Within HSE06, Ag₄TiGeSe₂Te₄ in Cm is found to have a calculated direct gap Eg,dir of 0.928 eV.

Within HSE06, Be₂Zn₅S₄Se₃ in R3m is found to have a calculated direct gap Eg,dir of 3.132 eV.

Within r²SCAN0, InAlN₂ in R-3m (at a pressure of 6 GPa) is found to have a calculated direct gap Eg,dir of 4.927 eV. In the lab, Al0.5In0.5N (alloy, wurtzite, P63mc) shows an optical gap of 2.56 eV (film, sputtered on sapphire, degenerate n-type 10^20-10^21 cm-3, Burstein-Moss shifted).

PbFCl-type BaFCl (+1.2% shear, axes [001] and [110]) was studied in HSE12s, where its calculated direct gap Eg,dir equals 6.952 eV, its strain-induced change in total energy equals 0.215 meV/atom and its shear stress component equals 0.246 GPa.

Al₂O₃ in Pna2₁ was studied in HSE06, where its calculated direct gap Eg,dir equals 7.028 eV and its median optical transition energy equals 15.12 eV. In the lab, Al2O3 (α, R-3c) shows a band gap of 8.7 eV (single crystal).

CdZn₃S₃Se in Pmm2 was studied in r²SCAN0, where its calculated direct gap Eg,dir equals 3.606 eV.

Within HSE06, LiScPb₂O₆ in R3 is found to have a calculated direct gap Eg,dir of 2.348 eV.

Within LDA, Ruddlesden-Popper Ba₂ZrO₄ (at a pressure of 9 GPa) is found to have a calculated direct gap Eg,dir of 3.095 eV.

Within HSE06, CsKNaSb in P-3m1 is found to have a calculated direct gap Eg,dir of 0.966 eV.

Within HSE06@PBE, SrCAs₂ in R-3m is found to have a calculated direct gap Eg,dir of 1.390 eV.

Within r²SCANh, HgSe in Pnma (-1.5% biaxial strain in the (100) plane) is found to have a calculated direct gap Eg,dir of 0.844 eV. When unstrained HgSe (F-43m) is measured, the band gap is 0.0 eV (zero-gap material).

Within r²SCAN+D3(BJ)-ATM, CdHgTe2 in I-42d is found to have a calculated direct gap Eg,dir of 0.360 eV.

Within HSE06, MgSiPAs in I2₁2₁2₁ is found to have a calculated direct gap Eg,dir of 1.884 eV.

CuPbAsO₄ in P-1 ((001) biaxial strain, ε = -0.75%) was studied in DD-r²SCANH, where its calculated direct gap Eg,dir equals 4.223 eV.

Within r²SCANh, alpha-PbBiVO₅ (at a pressure of 5 GPa) is found to have a calculated direct gap Eg,dir of 3.757 eV.

NiAs-type MgS was studied in DSH, where its calculated direct gap Eg,dir equals 5.206 eV.

RbCaH2F in P4/mmm (+1.6% uniaxial strain along [100], other dimensions held) was studied in WC, where its calculated direct gap Eg,dir equals 2.889 eV.

Ag₂TeO₃ in P2₁/c was studied in HSE06, where its calculated direct gap Eg,dir equals 3.276 eV.

Within HSE06, stannite Cu₂CdGeSe₄ ((001) biaxial strain, ε = -2%) is found to have a calculated direct gap Eg,dir of 0.906 eV. Experiment gives unstrained Cu2CdGeSe4 (I-42m) a band gap of 1.29 eV (300 K).

KNaYScTe₄ in P2/m was studied in HISS, where its calculated direct gap Eg,dir equals 2.070 eV.

Within LDA, BaSr2O3 in Immm is found to have a calculated direct gap Eg,dir of 2.378 eV.

Within HSE06+D3, C₉H₁₀P₂ in P2₁ is found to have a calculated direct gap Eg,dir of 4.242 eV.

Ga₂O₃ in R-3 (at a pressure of 3 GPa) was studied in HSE06, where its calculated direct gap Eg,dir equals 4.993 eV. Experiment gives Ga2O3 (β, C2/m) at ambient pressure a smallest direct gap of 4.9 eV (ARPES).

Within TM, GaVO₄ in Cmcm is found to have a calculated direct gap Eg,dir of 3.240 eV.